Formula; Space group; System; Method; Remark; Result; measured
Sr2Sn; Fm-3m; -; DFT (r2SCAN); -; E_f -0.74 eV/atom; -
monoclinic Bi2In5Te; Cm; -; r²SCAN+rVV10; -; calculated band gap in the presence of spin-orbit coupling 0.00 eV; -
orthorhombic ZnHg2MgSe4; Aem2; -; MACE-MPA-0 (machine-learned potential); -; "modulus of rigidity (Hill average) 15.84 GPa; isotropic Young's modulus in the Voigt–Reuss–Hill (VRH) scheme 42.38 GPa; highest zone-center phonon frequency of the computed cell 265.2 cm⁻¹; ΔE vs. I-42m order -0.936 meV per atom; polycrystalline Poisson's ratio ν (Hill average) 0.338; polycrystalline longitudinal sound velocity 3.289 km/s"; -
Rb3NaU2S6; C2/m; -; r²SCAN+rVV10; -; magnetic moment per atom 0.33 μB/atom; -
La2HfO5; C2/c; -; DFT (r2SCAN); -; "upper limit of the phonon spectrum 728 cm⁻¹; arithmetic mean of the phonon frequencies 292 cm⁻¹; equivalent Debye temperature for the first phonon frequency moment 559 K; widest phononic band gap 28 cm⁻¹; zero-point energy 54.2 meV per atom; specific heat capacity at constant volume c_V (T = 298 K) 0.307 J/g·K"; -
triclinic C12H13F3N2O5; P1; -; r²SCAN+rVV10; -; "elastic constant C11 31.5 GPa; elastic constant C12 19.8 GPa; elastic constant C13 13.2 GPa; elastic constant C22 35.2 GPa; elastic constant C23 11.7 GPa; elastic constant C33 22.6 GPa"; -
tetragonal Cu2PS4; I-42m; As incorporated on the P sublattice, 1/8 substitution; hybrid DFT (HSE06); doubtful: it relaxed to a cell whose proportions differ from the given one's by over 8%; substitution energy E_sub 1.07 eV; -
Al0.625Ga0.375N/Al0.875Ga0.125N on Al0.625Ga0.375N(0001); -; -; HSE06 + SOC; this method failed a lab check: barrier for holes; valence band offset ΔE_v (positive if lower in Al0.875Ga0.125N) 0.149 eV; -
tetragonal Zn2AgTa; P4/mmm; -; DFT (r2SCAN); -; "bare Drude plasma energy 5.58 eV; lowest of the three principal unscreened plasma energies 4.31 eV; lowest bulk plasmon energy 15.76 eV; −Re(ε)/Im(ε) at a wavelength of 633 nm 0.19; solar absorptance of an opaque sample 40 %; VLT (10 nm film) 30 %"; -
Ta3B2(111) on a rhombohedral InSe(0001) substrate; -; -; r²SCAN+rVV10; this method failed a lab check: work of separation; separation work 1.89 J m⁻²; -
orthorhombic GaRhSc; Pnma; -; DFT (r2SCAN); -; "C_abs/V of a small sphere in water (400–700 nm) 14 μm²/μm³; C_abs/V of a small sphere in water (700–1350 nm) 5.3 μm²/μm³"; -
Sc3P2Se; Immm; on the lattice of Sc3As2Se; hybrid DFT (HSE06); -; lowest zone-centre optic mode frequency (negative when imaginary) 126.4 cm⁻¹; -
orthorhombic C10H11Cl4GaN2; Cmc21; -; r²SCAN+rVV10 shifted to the HSE06 gap; -; "refractive index along the a axis at 589 nm 1.84; refractive index n_b at 589 nm 1.59; n_c(589 nm) 1.82"; -
RaSiH6; R-3m; -; hybrid DFT (HSE06); -; "calculated E_g^dir 3.84 eV; calculated band gap in the presence of spin-orbit coupling 2.76 eV; calculated spin-orbit-corrected direct band-gap energy 3.83 eV"; -
BaLaNiNbO6; P1; -; r²SCAN+U; -; bulk modulus 152 GPa; -
pyrite iron disulfide; Pa-3; -; rev-vdW-DF2; -; volume 13.0 Å³ per atom; volume = 13.25 Å³/atom (diffraction)
orthorhombic Rb2Te3; Pnma; interstitial H, in the growth limit that most favours this defect; r²SCAN+rVV10 with HSE06 band edges; -; "defect formation energy ΔH_D,q (q = +1, E_F = E_V) 1.04 eV; defect formation energy ΔH_D,q (q = 0, E_F = E_V) 1.60 eV; defect formation energy ΔH_D,q (q = -1, E_F = E_V) 2.17 eV"; -
monoclinic MoO8P2; C2/m; at T = 300 K; r²SCAN+rVV10; -; "lattice component of thermal conductivity (κ_l) 5.1 W m-1 K-1; κ_L (isotopically pure) 5.1 W m-1 K-1; polycrystalline lattice thermal conductivity (100 nm grain size) 3.9 W m-1 K-1; lattice thermal diffusivity α_L 2.3 mm²/s; C_V per unit volume 2.21 MJ/(m³ K); heat-capacity-weighted mean anharmonic linewidth relative to frequency (%) 2.1"; -
tetragonal Al5W2; P4/mbm; neutral Al-on-W antisite defect, supercell size: 42 atoms, chemical potential limit: W-rich; PET-OMat-S (machine-learned potential); -; formation energy E_f 0.40 eV; -
rhombohedral CuY2Se; R-3m; temperature: 300; r²SCAN+rVV10; "without scattering by electrons or spins; metallic, and in good metals electrons carry most of the heat; the lattice part leaves out scattering by electrons, so may be too high"; "max. principal κ_L (300 K, BTE, r2SCAN) 6.24 W m-1 K-1; r2SCAN-BTE orientationally averaged lattice thermal conductivity at room temperature in the isotopically pure limit 5.52 W m-1 K-1; lattice thermal conductivity κ_a at room temperature from r2SCAN BTE calculations 5.11 W m-1 K-1; lattice contribution to the thermal conductivity along b at room temperature (Boltzmann transport, r2SCAN meta-GGA) 5.11 W m-1 K-1; phonon thermal conductivity along the c axis at room temperature from r2SCAN Boltzmann transport calculations 6.24 W m-1 K-1"; -
monoclinic Pt7Ti3; C2/m; -; DFT (r2SCAN); -; "interband ε_2 at 0.5 eV 44; interband ε_2 at 0.75 eV 45; interband ε_2 at 1 eV 43; interband ε_2 at 1.25 eV 39; interband ε_2 at 1.5 eV 31; interband ε_2 at 2 eV 33"; -
CuInO2; R-3m; temperature: 300, mass of: Cu, mass: 16.0; Boltzmann equation in PET-MAD, on a structure that the potential relaxed and DFT didn't, with Cu's mass set to 16; -; "MLIP-BTE ⟨κ_l⟩ at room temperature with one element assigned a different mass 19.94 W m-1 K-1; lattice thermal conductivity along the most conductive direction at room temperature from the Boltzmann transport equation (machine-learned potential, atomic mass of one element changed) 24.27 W m-1 K-1; Boltzmann-transport lattice thermal conductivity κ_l along the poorest-conducting direction at room temperature from a machine-learned force field after mass substitution on one element 17.78 W m-1 K-1; ratio of κ_ph along the most conductive direction to that along the least conductive at room temperature with one element assigned a different mass (Boltzmann transport, ML force field) 1.37; average κ_L at room temperature without isotope scattering (MLIP, BTE, one element's mass altered) 20.00 W m-1 K-1; average phonon linewidth-to-frequency ratio at room temperature from the Boltzmann transport equation using a machine-learned potential with the mass of one element altered 1.62 %"; -
monoclinic CdK3F7; Cm; -; hybrid DFT (HSE06); -; calculated E_g^dir 2.74 eV; -
orthorhombic Hf3P; Cmcm; -; DFT (PBEsol); -; density of electronic states g(E) within roughly 0.4 eV on either side of the Fermi level 0.695 states/eV per atom; -